Calculated properties

Crystal & Space group & Method & B$_{0}$ [GPa] & observed \\
\hline
orthorhombic Cr$_{5}$Si & Cmmm, #65 & DFT-r2SCAN & 90 & - \\
triclinic C$_{14}$H$_{13}$N$_{5}$OZn & P$\bar{1}$, #2 & r2SCAN+rVV10 & 15 & - \\
Nb5Bi & Cmmm & DFT-r2SCAN & 165 & - \\
tetragonal WCu$_{4}$ & I4/m, #87 & DFT-r2SCAN & 196 & - \\
Be2Mn3O8 & R-3m & r2SCAN+U & 176 & - \\
hexagonal W$_{5}$B$_{21}$ & P6$_{3}$/m, #176 & r2SCAN, Reuss's bound at 300 K & 283 & - \\
Cr2Ga & I4/mmm & DFT-r2SCAN & 98 & - \\
tetragonal Ti$_{5}$Si$_{2}$Te & I4/mcm, #140 & DFT-r2SCAN & 141 & - \\
tetragonal Ca$_{2}$Pt$_{4}$ZnAl$_{3}$ & P$\bar{4}$m2, #115 & DFT-r2SCAN & 117 & - \\
tetragonal Sc$_{2}$PdIn$_{8}$ & P4/mmm, #123 & DFT-r2SCAN & 71 & - \\
orthorhombic GaRuO$_{4}$ & Cmmm, #65 & DFT-r2SCAN & 198 & - \\
SrAs3 & C2/m & r2SCAN+rVV10 & 46 & - \\
orthorhombic TiGeO$_{4}$ & Pmma, #51 & r2SCAN+U & 199 & - \\
tetragonal LiTh$_{3}$SbO$_{5}$ & P4/nmm, #129 & DFT-r2SCAN & 124 & - \\
monoclinic Ca$_{2}$Pt$_{2}$GaGe$_{3}$ & Cm, #8 & DFT-r2SCAN & 67 & - \\
Sr4ZrTiGe2O12 & P3221 & DFT-r2SCAN & 185 & - \\
cubic tricopper silicide & Pm$\bar{3}$n, #223 & DFT-r2SCAN & 164 & - \\
rhombohedral Nb$_{6}$C$_{3}$N & R3, #146 & DFT-r2SCAN & 272 & - \\
A-site ordered spinel LiGaCr$_{4}$O$_{8}$ & - & r2SCAN+U & 174 & - \\
triclinic C$_{14}$H$_{12}$CdN$_{8}$S$_{2}$ & P$\bar{1}$, #2 & r2SCAN+rVV10 & 17 & - \\
rhombohedral MgNb$_{4}$N$_{4}$ & R$\bar{3}$m, #166 & DFT-r2SCAN & 262 & - \\
hexagonal K$_{3}$GdSi$_{2}$O$_{7}$ & P6$_{3}$/mcm, #193 & DFT-r2SCAN & 92 & - \\
hexagonal TiPdGe & P$\bar{6}$m2, #187 & DFT-HSE06 & 166 & - \\
orthorhombic La$_{4}$SnP$_{2}$ & Cmcm, #63 & r2SCAN+rVV10 & 60 & - \\
rhombohedral Ba$_{4}$N$_{2}$ClI & R$\bar{3}$m, #166 & PET-OMat-S (machine-learned potential) & 37 & - \\
Sr4As2ClBr & P2/m & DFT-PBEsol & 31 & - \\
TiRuV2N4 & P3m1 & DFT-PBEsol & 265 & - \\
NbSi2 & P6/mmm & PET-OMat-S (machine-learned potential) & 141 & NbSi2 (P6222): bulk modulus = 191.5 GPa (single crystal, resonant ultrasound spectroscopy) \\
orthorhombic Th$_{2}$Tc$_{3}$CoSi$_{4}$ & Ccce, #68 & DFT-r2SCAN & 158 & - \\
rhombohedral Fe$_{3}$CoSi$_{4}$ & R3, #146 & DFT-r2SCAN & 224 & - \\
orthorhombic Ru$_{3}$RhGa$_{4}$ & Pmmm, #47 & DFT-r2SCAN & 223 & - \\
hexagonal Ba$_{2}$Sr$_{3}$InGa$_{5}$ & P$\bar{6}$m2, #187 & DFT-r2SCAN & 34 & - \\